First-principles data

BaIn3Pt2 (No. 12); r2SCAN; computed band-gap energy (incl. SOC): 0.00 eV
Tl2TcBr5Cl (I4mm); r2SCAN+rVV10; mh* (ab plane): 1.8 m0; hole mass parallel to the c-axis: 4.4 m0
Ge2NiRh (No. 26); r2SCAN; bare Drude plasma energy: 3.54 eV; minimum principal-axis bare plasma energy ħω_p,min: 2.59 eV; energy of the lowest plasmon mode: 19.61 eV; solar absorptance of an opaque sample: 48 %; VLT (10 nm film): 21 %; spectral width of the indefinite-permittivity range: 0.00 eV
AuCuO6V2 (No. 146); r2SCAN+rVV10 (remark: doubtful: it relaxed to a cell whose proportions differ from the given one's by over 8%); conduction-band effective mass: 2.77 m0
amorphous La2O3, interstitial Ag, mean over sites; HSE06 (remark: this method failed its lab check; a learned potential made the glass); acceptor ionization energy (0/-1): 2.78 eV; (0/-1) defect level below the bottom of the conduction band: 1.96 eV; (+3/+1) defect level above the top of the valence band: 1.14 eV; (+3/+1) defect level below the bottom of the conduction band: 3.61 eV; (+1/-1) defect level above the top of the valence band: 3.01 eV; (+1/-1) defect level below the bottom of the conduction band: 1.73 eV
delafossite AgGaO2 (No. 166), Ga_Ag; HSE06 (remark: further charges may be stable); emission linewidth at 300 K for hole capture by the 0 charge state: 0.44 eV
As2CaCd2 (No. 164), hole carriers; r2SCAN with spin–orbit coupling (remark: The undoped crystal's own electrons and holes change the coefficient by 10 μV/K or more up to 10¹⁸ per cm³ at 900 K, and the second set's often at heavier doping and lower temperature too. Those values hang on the gap, and on giving electrons and holes the same relaxation time. r2SCAN usually makes a gap too narrow. HSE06 gives these bands a gap of 0.87 eV); thermoelectric power (TEP) at 600 K with doping of 1e+18 per cubic centimetre: 543 μV K⁻¹; thermoelectric power (TEP) at 600 K with doping of 1e+19 per cubic centimetre: 352 μV K⁻¹; thermoelectric power (TEP) at 600 K with doping of 1e+20 per cubic centimetre: 183 μV K⁻¹; thermoelectric power (TEP) at 600 K with doping of 1e+21 per cubic centimetre: 68 μV K⁻¹
YMg (100) [Pm-3m]/Sr3Ti2O7 (001) [I4/mmm] junction; r2SCAN+rVV10 (remark: this method failed a lab check: work of separation); ideal work of separation: 2.22 J/m^2
CaMg2N2 (No. 164), gap: HSE06, wavelength: 193, period: 100, width: 30, height: 150; an index that was given by hand (remark: a lower bound, with an index that was given by hand); WGP ER (λ = 193 nm): 64.4 dB
AlCoSc (No. 38); r2SCAN; net magnetization: 0.00 μ_B/atom
Ni5GaAl2 (I4/mmm); r2SCAN; ħω_p: 4.94 eV; Fermi-surface rms average of vF: 4.20 ×10⁵ m/s; product of resistivity and mean free path: 8.85 ×10⁻¹⁶ Ω m²; lowest free-carrier plasma energy: 4.20 eV; plasma frequency along the direction where it is highest: 5.27 eV; figure of merit ρλ along the optimal transport axis: 7.88 ×10⁻¹⁶ Ω m²
SrCaNi2 (Amm2); r2SCAN; ρ × λ (worst axis): 41.1 ×10⁻¹⁶ Ω m²
F6TiZn (No. 163); OFR2; conduction-band effective mass: 3.79 m0
Y5CN4 (R-3m); r2SCAN; stiffness matrix element C11: 306 GPa; stiffness matrix element C12: 87.4 GPa; stiffness matrix element C13: 82.7 GPa; stiffness matrix element C33: 315 GPa; stiffness matrix element C44: 110 GPa; stiffness matrix element C14: 0.9 GPa
Fe5O24P6Te (No. 1); r2SCAN+U; splitting between the top valence band and the next same-spin band: 0.35 eV; energy separation between the spin-up and spin-down valence-band maxima: 0.34 eV
Y3GaO6 (R-3); r2SCAN+U; ΔHf: -3.49 eV atom⁻¹
CCuFKO3 (No. 26); r2SCAN+U; ΔHf: -1.78 eV atom⁻¹
Bi4O11Ru2 (No. 2); r2SCAN; RMS atomic displacement (Bi, a axis, 298 K): 0.085 angstrom; root mean square displacement (RMSD) of Bi along the crystallographic b axis at 298 K: 0.083 angstrom; square root of the c-axis mean-square displacement (MSD) of Bi at 298 K: 0.084 angstrom; RMS atomic displacement (Ru, a axis, 298 K): 0.061 angstrom; root mean square displacement (RMSD) of Ru along the crystallographic b axis at 298 K: 0.057 angstrom; square root of the c-axis mean-square displacement (MSD) of Ru at 298 K: 0.065 angstrom
N2ScY(110) surface (No. 123), top layer N2ScY, then N2ScY; r2SCAN; direction-averaged surface stress (tensile positive): 2.8 N/m
Rb2Se2 (P-62m); r2SCAN+rVV10 with HSE06 band edges (remark: only lower bounds); p-type Fermi-level pinning energy relative to the valence band maximum: -0.24 eV
γ-Ni2O4Si; MACE-MPA-0 (machine-learned potential); incompressibility: 250 GPa [experiment: bulk modulus 233 GPa (single crystal, single-crystal X-ray compression)]
Hf2ZrN (Cmmm), (110) surface, ending in half a plane of Zr over Hf; r2SCAN; surface energy per unit area: 2.18 J/m^2
Im-3m Cr(111) on Pnma BaCu2Se2(101); r2SCAN+rVV10; shortest interatomic distance across the interface: 2.46 angstrom; interface dipole: -0.358 eV
CrNaO8Se2 (No. 12); HSE06; computed VBM–CBM gap: 4.59 eV
Cl3KMn (No. 127); r2SCAN+U shifted to the HSE06 gap; direct optical absorption onset E_onset at 1 μm⁻¹: 5.70 eV; computed optical absorption onset relative to Eg: 0.22 eV; direct optical absorption onset E_onset at 10 μm⁻¹: 5.87 eV; α_dir(589 nm): 0.00 per μm; theoretical maximum power conversion efficiency of a 0.5 μm thick solar cell from direct absorption: 0.0 %
Al5LaPd3 (No. 63); r2SCAN; atomic volume: 18.5 Å³/atom
CoCrCs2Se4 (No. 70); r2SCAN+rVV10; computed VBM–CBM gap: 0.00 eV
FeMoRh14 (No. 123); r2SCAN; molybdenum electric field gradient (Vzz): -1.30 ×10²¹ V/m²; Mo quadrupolar asymmetry parameter ηQ: 0.00; Mo quadrupolar coupling constant CQ (absolute value): 0.693 MHz; highest NQR transition frequency for Mo: 0.208 MHz; iron electric field gradient (Vzz): -0.66 ×10²¹ V/m²; Fe quadrupolar asymmetry parameter ηQ: 0.00
Al3Ca2Ga5 (No. 38); r2SCAN; ΔHf: -0.34 eV atom⁻¹
Al4IrSi2Y (No. 123); HISS+SOC; computed VBM–CBM gap: 0.00 eV
Ag2EuSe4Sn (No. 23); r2SCAN+rVV10; energy above the convex hull: 43 meV per atom; cohesive energy (E_coh): 3.65 eV atom⁻¹; crystallographic density Dx: 6.42 g/cm3; formation energy with SOC: -0.771 eV atom⁻¹
NiPtCuSn (Pmmm); r2SCAN; number of electrons in occupied 5s states per Sn atom: 1.4; occupied Sn 5s band centre relative to EF: -8.62 eV; number of electrons in occupied 5p states per Sn atom: 2.9; occupied Sn 5p band centre relative to EF: -4.87 eV